Computed values

When Mg3Pt4Ga (I4/mmm) is calculated with r2SCAN, the theoretical density is 12.61 g/cm³, the E_hull (compound itself excluded from the hull) is -5 meV/atom, the cohesion energy is 4.71 eV atom⁻¹ and the DOS(EF) is 0.19 per eV per atom. When tetragonal TaFe2Ru (P4mm, No. 99) is calculated with r2SCAN, the N(EF) including spin-orbit coupling is 0.25 per eV per atom and the cohesive energy Ec including the spin-orbit interaction is 5.87 eV atom⁻¹. We ran HSE06+D3 on rhombohedral In2Al3BiSb4 (R3m, No. 160) and found that its computed min. direct gap is 1.04 eV, its theoretical density is 5.46 g/cm³ and its E_hull (compound itself excluded from the hull) is 50 meV/atom. We ran r2SCAN on MoPt2 (Immm) and found that its bulk modulus B is 296 GPa. When a (11-20)-oriented surface of hexagonal Zr6NiSn2 (P-62m, No. 189) (nonmagnetic calculation) is calculated with r2SCAN, the γ_surf is 1.67 J m-2. We ran r2SCAN on orthorhombic thallium nickelate (Pnma, No. 62) and found that its spontaneous magnetization is 0.22 T and its spin polarisation P(EF) is 100 %. When a thin film exposing the (010) face of CaAuZn2 (~10 Å thick, indexed on the ordered crystal's axes) is calculated with HSE06, the work function φ is 2.84 eV. We ran r²SCAN+rVV10 on a-SiBN:H (23 at.% Si, 29 at.% B, 25 at.% N and 23 at.% H, density 1.845 g/cm³) (remark: a learned potential made the glass; this method failed its lab check; its conductivities tend to be low) and found that its AF thermal conductivity at 100 K is 0.329 W/(m·K), its AF thermal conductivity at 150 K is 0.466 W/(m·K), its AF thermal conductivity at 200 K is 0.569 W/(m·K), its AF thermal conductivity at 250 K is 0.647 W/(m·K), its AF thermal conductivity at 400 K is 0.795 W/(m·K) and its AF thermal conductivity at 500 K is 0.851 W/(m·K). When zircon dysprosium vanadate is calculated with GW (G₀W₀@r²SCAN) (remark: 4f levels left out), the computed electronic band gap is 5.21 eV. When it is measured, the band gap is 3.65 eV (powder, diffuse reflectance). When tetragonal Ti2FeNiPt2Al2 (P-4m2, No. 115) is calculated with r2SCAN, the bandgap calculated with spin–orbit coupling (SOC) is 0.00 eV. We ran r²SCAN+rVV10 on monoclinic TaNi2Te3 (P2_1/m, No. 11) and found that its unscreened intraband plasma energy is 1.96 eV, its minimum Drude plasma frequency over polarization directions is 0.65 eV, its solar absorptance at zero transmittance is 58 %, its visible light transmission (VLT) through a 10 nm film is 32 % and its interband ε2 averaged over 800–2500 nm is 11. When orthorhombic molybdenum tetrafluoride (Fmmm, No. 69) is calculated with r²SCAN+U+rVV10, the distance to the convex hull is 42 meV/atom and the theoretical density is 4.56 g/cm³. We ran r2SCAN on tetragonal PtCrGeO6 (P4_2nm, No. 102) and found that its distance to the convex hull is 14 meV/atom, its cohesion energy is 4.87 eV atom⁻¹, its theoretical density is 7.76 g/cm³ and its E_form (SOC) is -1.542 eV atom⁻¹. When monoclinic NaTl4Cl5 (C2/m, No. 12) is calculated with r²SCAN+rVV10 shifted to the HSE06 gap, the long-wavelength refractive index is 2.04, the ε∞ is 4.16, the optical constant n at 589 nm is 2.12, the birefringence in the long-wavelength limit is 0.030, the birefringence at 589 nm is 0.030 and the Abbe value is 17. We ran r²SCAN+rVV10 on C7H2Cl3N (P21/c) and found that its 2p-projected electron count per C site in the occupied bands is 2.6, its barycentre of the filled part of the C 2p band referenced to the valence band edge Ev is -4.80 eV, its 1s-projected electron count per H site in the occupied bands is 0.7, its barycentre of the filled part of the H 1s band referenced to the valence band edge Ev is -5.83 eV, its 2p-projected electron count per N site in the occupied bands is 3.2 and its barycentre of the filled part of the N 2p band referenced to the valence band edge Ev is -4.72 eV. We ran r2SCAN on tetragonal V2WCr (P4/mmm, No. 123) and found that its principal component of the electric field gradient at the vanadium site is -0.04 ×10²¹ V/m², its EFG asymmetry parameter η at the V site is 0.00, its unsigned quadrupole coupling constant (QCC) of V is 0.052 MHz, its highest nuclear quadrupole resonance frequency of vanadium is 0.011 MHz, its principal component of the electric field gradient at the tungsten site is 2.35 ×10²¹ V/m² and its EFG asymmetry parameter η at the W site is 0.00.